composition & method & unit cell volume [Å³] \\
\hline
Ba2CuF6 (Cmce, Z = 4, diffraction) & experiment & 543.1 \\
CdMg(CO3)2 (dolomite type, R-3, hexagonal axes, 30 atoms per cell) & experiment & 309.1 \\
AmI2 (P21/c, 12 atoms per cell, diffraction) & experiment & 500.1 \\
Na2MnGaF7 (P3121, Z = 6, diffraction) & experiment & 858.2 \\
Cu3P (P-3c1, 24 atoms per cell, diffraction) & experiment & 303.6 \\
ZrO2 (Pca21, Z = 4, diffraction) & experiment & 135.3 \\
MgO (rocksalt, Fm-3m, 8 atoms per cell, quoted experiment) & experiment & 74.72 \\
ScZnPd (Cmcm, Z = 4, single crystal, single-crystal X-ray diffraction) & experiment & 205.8 \\
KAgP2O6 (P21/c, 40 atoms per cell, diffraction) & experiment & 594 \\
Tl2Mo9S11 (R-3, hexagonal axes, 132 atoms per cell, diffraction) & experiment & 2651 \\
ZrP2O7 (Pa-3, 40 atoms per cell, diffraction) & experiment & 561 \\
Hg3PClO4 (P213, 36 atoms per cell, diffraction) & experiment & 570 \\
MgFe2O4 (spinel, Fd-3m, Z = 8) & experiment & 591.6 \\
C2H5O2N (P31, 30 atoms per cell, 153 K, diffraction) & experiment & 233.5 \\
Ge2Pt3 (Pnma, Z = 8, diffraction) & experiment & 633.3 \\
K2VP2O8 (P4bm, 26 atoms per cell, diffraction) & experiment & 371.3 \\